DFT-r2SCAN predicts that the (010) surface of yttrium cobalt silicide (Y₃CoSi₃) [C2/m, no. 12] (top layer Y₃CoSi₃, then Y₃CoSi₃) has a Co magnetic moment (topmost sites, within atomic spheres) of 1.42 μ_B.
DFT-r2SCAN predicts that a-Sn₀.₅₅Ga₀.₂₈Zn₀.₁₇Ox (remark: a learned potential made the glass) has an ε_s of 14.456.
r²SCAN+rVV10 gives cubic double perovskite Cl₆Cs₂InK an electron effective mass m* of 0.57 m_0.
r²SCAN+rVV10 gives a Cu (100) (Fm3̄m)/Sr₄P₂O (001) (I4/mmm) junction a shortest distance across the interface of 2.36 Å and an interface dipole Δ of 2.37 eV.
PET-MAD-S 1.6+D3(BJ) (machine-learned potential) predicts that scandium indium nitride (ScInN₂) [I4₁/amd, no. 141] (+1.5% biaxial strain in the (001) plane) has an E(ε) − E(0) of 5.445 meV/atom and a ⟨σ_∥⟩ (tension positive) of 4.746 GPa.
DFT-r2SCAN gives a-Hf-Ba-O-N (cation ratio Hf:Ba = 61:39, N/(N+O) = 0.44) (remark: a learned potential made the glass) an ε_s of 17.5.
r²SCAN+U predicts that strontium nickel rhenium oxide (Sr₄NiRe₂O₁₂) [R3̄m, no. 166] has a magnetic moment of 0.11 μB/atom.
DFT-HSE06 gives actinium protactinium sulfide (AcPaS₄) [P4/mmm, no. 123] a calculated direct gap E_g^dir of 1.52 eV, a calculated E_g (with SOC) of 1.22 eV and a calculated direct band gap with SOC of 1.38 eV.
DFT-r2SCAN gives B1 HfN a 1D u_rms(Hf) at 0 K of 0.028 Å and a 1D u_rms(N) at 0 K of 0.051 Å.
r²SCAN+rVV10 gives silver magnesium tin telluride (Ag₂MgSnTe₄) [I4̄2m, no. 121] an average on-site IFC (Ag) of 54 N/m, an average on-site IFC (Mg) of 72 N/m, an average on-site IFC (Sn) of 144 N/m and an average on-site IFC (Te) of 103 N/m.
DFT-r2SCAN gives tungsten selenide (WSe₂) [P6̄m2, no. 187] (remark: signs depend on the cell's orientation) a second-order nonlinear coefficient d22 of 5.70 pm/V.
DFT-r2SCAN predicts that GeO₅Ru₂ [Pmn2₁, no. 31] has an enthalpy of formation of -1.27 eV atom⁻¹.
DFT-r2SCAN predicts that Ag₁₂Ga₃Sn intermetallic [P4/mmm, no. 123] has a CIELAB lightness L* of 94, an a* of -4, a CIE b* of 21 and a C*_ab of 22.
PET-MAD-S 1.6 (machine-learned potential) predicts that Ca₂Au₂Cu₃ intermetallic [C2/m, no. 12] has an arithmetic mean of the Voigt and Reuss shear moduli of 27.75 GPa, an isotropic Young's modulus in the Voigt–Reuss–Hill (VRH) scheme of 73.72 GPa, a polycrystalline Poisson's ratio ν (Hill average) of 0.328, a longitudinal sound velocity v_l (polycrystalline) of 3.600 km s⁻¹, a v_t (polycrystal) of 1.820 km s⁻¹ and an elastic-constant Debye temperature T_D of 228.4 K.
r²SCAN+rVV10 with HSE06 band edges predicts that MnTe (112̄0) (P6₃/mmc)/CaCN₂ (112̄0) (R3̄m) has a VBO (film relative to the substrate) of 2.15 eV and a CBO (film relative to the substrate) of -1.64 eV.
r²SCAN+rVV10 predicts that Ag₂EuGeSe₄ [I222, no. 23] has an electric field gradient V_zz at Ag of -10.4 ×10²¹ V/m², an EFG asymmetry parameter η at the Ag site of 1, an electric field gradient V_zz at Eu of -5.70 ×10²¹ V/m², an EFG asymmetry parameter η at the Eu site of 0.08, a magnitude of C_Q(Eu) of 124 MHz and a highest Eu NQR frequency of 37.3 MHz.
r²SCAN+rVV10 predicts that rubidium strontium niobium arsenide (Rb₅SrNbAs₄) [Cc, no. 9] has a magnitude of C_Q(Nb) of 10.7 MHz and a highest Nb NQR frequency of 1.67 MHz.
r²SCAN+rVV10 gives C₆H₈N₄S [C2/c, no. 15] an atomic volume of 9.3 A^3/atom. Experiment gives it a volume of 9.95 Å³/atom (293 K, diffraction).
DFT-r2SCAN gives chalcopyrite CuAlSe2 [I-42d] a Pugh's ratio B/G of 2.28, a speed of sound (longitudinal) of 4.89 km s⁻¹, a speed of sound (transverse waves) of 2.57 km s⁻¹, a Debye-averaged speed of sound of 2.87 km s⁻¹, a T_Debye of 307 K and a κ_L,min of 0.72 W m-1 K-1.
DFT-PBEsol gives CaTi2Ir2 [I4/mmm] a second-order elastic constant C33 of 220.9 GPa, a second-order elastic constant C44 of 37.73 GPa, a polycrystalline Poisson's ratio ν (Hill average) of 0.381, a longitudinal sound velocity v_l (polycrystalline) of 4.523 km s⁻¹, a v_t (polycrystal) of 1.985 km s⁻¹ and an elastic-constant Debye temperature T_D of 250.1 K.
r²SCAN+rVV10 predicts that rubidium zirconium telluride (Rb₃ZrTe₃) [C2/m, no. 12] has an energy above the convex hull of 31 meV/atom, an E_coh of 3.46 eV atom⁻¹, a theoretical density of 4.02 g/cc and a ΔE_f with SOC of -1.167 eV atom⁻¹.
r²SCAN with HSE06 band edges gives O_S in 8H-SZn [P6₃mc, no. 186] (site 2b at 1/3 2/3 0.84, in the growth that favours it most) a defect formation energy with E_F halfway between the VBM and CBM of 0.62 eV.
DFT-r2SCAN gives barium iron cobalt arsenide (BaFeCoAs₂) [I4̄m2, no. 119] an electric field gradient V_zz at Ba of -6.74 ×10²¹ V/m², an EFG asymmetry parameter η at the Ba site of 0.13, a magnitude of C_Q(Ba) of 38.5 MHz, a highest Ba NQR frequency of 19.3 MHz, an electric field gradient V_zz at Fe of 1.04 ×10²¹ V/m² and an EFG asymmetry parameter η at the Fe site of 0.58.
DFT-r2SCAN gives La2CuS4 [P21/c] (at 300 K) a third-order anharmonic force in classically sampled thermal configurations as a percent of the harmonic force of 20, a four-phonon percentage of the total scattering rate of heat-carrying phonons of 24 and a percentage contribution of tunneling to thermal conductivity of 44.